DFT results

VS2, sheet | LDA (remark: doubtful) | E_vac − E_F: 6.24 eV
TaS₂ (R3̄m, no. 166), sheet, 4 layers thick | PBE+D3(BJ) | E_vac − E_F: 5.06 eV [experimental value: TaS2 (P63/mmc): work function = 5.6 eV]
RuNiAl₂ (P4/mmm, no. 123), (1 1 0) face, film thickness 6.3 Å | vdW-DF-cx | E_vac − E_F: 4.71 eV
Ni (Fm-3m), (110) surface, 7.3 Å film | PBEsol | E_vac − E_F: 4.59 eV [experimental value: work function = 5.04 eV (fcc, single crystal, (110) face, photoemission)]
TiAl4, (100) film, about 11 Å thick ({210} on the underlying cubic axes) | PBEsol | E_vac − E_F: 4.48 eV
Si5CGe4 (Imm2), (100) surface, 5.6 Å film | PBEsol | E_vac − E_F: 4.69 eV
Nb₅B₈O₂ (P3̄m1, no. 164), (0001) face | r²SCAN | E_vac − E_F: 6.31 eV
Sb₂Se₂Te, neutral point defect v_Sb (next to 3 Se and 3 Te) in a sheet, 35-atom simulation cell, biaxially strained in-plane by +1.5% | PBE+D3(BJ) (remark: doubtful) | E_vac − E_F: 5.22 eV